orthorhombic ZnCuCsF6 in Imma; GGA-PBE; maximum on-site magnetic moment 1.00 μB; volume magnetization μ_0M 0.00 T; energy advantage of parallel spin alignment over the best alternative arrangement -96 meV per magnetic atom
monoclinic VLiF4 in P2_1/c; r2SCAN+U (remark: the magnetic order is undecided); maximum on-site magnetic moment 1.51 μB; volume magnetization μ_0M 0.36 T; energy advantage of parallel spin alignment over the best alternative arrangement 0.0 meV per magnetic atom
tetragonal MnLi2F6 in P4_2/mnm; r2SCANh; maximum on-site magnetic moment 2.48 μB; volume magnetization μ_0M 0.39 T; energy advantage of parallel spin alignment over the best alternative arrangement 0.0 meV per magnetic atom
orthorhombic PtNi3Ce4 in Pmm2; r²SCAN; maximum on-site magnetic moment 0.89 μB; volume magnetization μ_0M 0.28 T; absolute spin polarisation at the Fermi level 57 %; energy advantage of parallel spin alignment over the best alternative arrangement 9 meV per magnetic atom
tetragonal CuAs2O4 in P4_2/mbc; r²SCAN; maximum on-site magnetic moment 0.69 μB; volume magnetization μ_0M 0.11 T; energy advantage of parallel spin alignment over the best alternative arrangement 1 meV per magnetic atom [observed: net moment = 0.15 μB/atom (at 1.85 K, by SQUID magnetometry, on randomly oriented crystals)]
hexagonal Fe2AgCs2O3 in P6_3/m; r²SCAN; maximum on-site magnetic moment 3.31 μB; volume magnetization μ_0M 0.00 T; energy advantage of parallel spin alignment over the best alternative arrangement -348 meV per magnetic atom
orthorhombic VKS2 in Pna2_1; r²SCAN; maximum on-site magnetic moment 1.72 μB; volume magnetization μ_0M 0.22 T; absolute spin polarisation at the Fermi level 100 %; energy advantage of parallel spin alignment over the best alternative arrangement 31 meV per magnetic atom
cubic RhFeSb in F-43m; GGA-PBE; maximum on-site magnetic moment 3.12 μB; volume magnetization μ_0M 0.75 T; absolute spin polarisation at the Fermi level 54 %; energy advantage of parallel spin alignment over the best alternative arrangement 94 meV per magnetic atom
orthorhombic Hf2CoO5 in Cmcm; GGA-PBE; maximum on-site magnetic moment 2.42 μB; volume magnetization μ_0M 0.00 T; energy advantage of parallel spin alignment over the best alternative arrangement -23 meV per magnetic atom
cubic SnRhTh in F-43m; r²SCAN; maximum on-site magnetic moment 0.17 μB; volume magnetization μ_0M 0.10 T; absolute spin polarisation at the Fermi level 45 %; energy advantage of parallel spin alignment over the best alternative arrangement 4 meV per magnetic atom
monoclinic MnCuOF2 in C2/m; r2SCAN+rVV10; maximum on-site magnetic moment 3.87 μB; volume magnetization μ_0M 0.00 T; energy advantage of parallel spin alignment over the best alternative arrangement -19 meV per magnetic atom
orthorhombic WOsLiO6 in Pbcn; r²SCAN; maximum on-site magnetic moment 1.06 μB; volume magnetization μ_0M 0.00 T; energy advantage of parallel spin alignment over the best alternative arrangement -259 meV per magnetic atom
monoclinic VSnCa2O6 in P2_1/c; r2SCAN+U; maximum on-site magnetic moment 0.80 μB; volume magnetization μ_0M 0.10 T; energy advantage of parallel spin alignment over the best alternative arrangement 2 meV per magnetic atom
CoO in P63/mmc; r2SCAN+U+rVV10; maximum on-site magnetic moment 2.56 μB; volume magnetization μ_0M 0.00 T; energy advantage of parallel spin alignment over the best alternative arrangement -92 meV per magnetic atom [observed: CoO (NaCl type): ordered moment = 3.8 μB (for Co, low temperature, type 2 structure, moment 11.5 deg from [001], neutron diffraction)]
monoclinic BiK2Cl6 in P2_1/c; r²SCAN; maximum on-site magnetic moment 0.13 μB; volume magnetization μ_0M 0.04 T; absolute spin polarisation at the Fermi level 26 %; energy advantage of parallel spin alignment over the best alternative arrangement 5 meV per magnetic atom
monoclinic CuCl2 in P2_1/c; r²SCAN; maximum on-site magnetic moment 0.49 μB; volume magnetization μ_0M 0.00 T; energy advantage of parallel spin alignment over the best alternative arrangement -58.1 meV per magnetic atom [observed: CuCl2 (C2/m): ordered moment = 0.5 μB (for Cu, at 2 K, by neutron diffraction, on a powder)]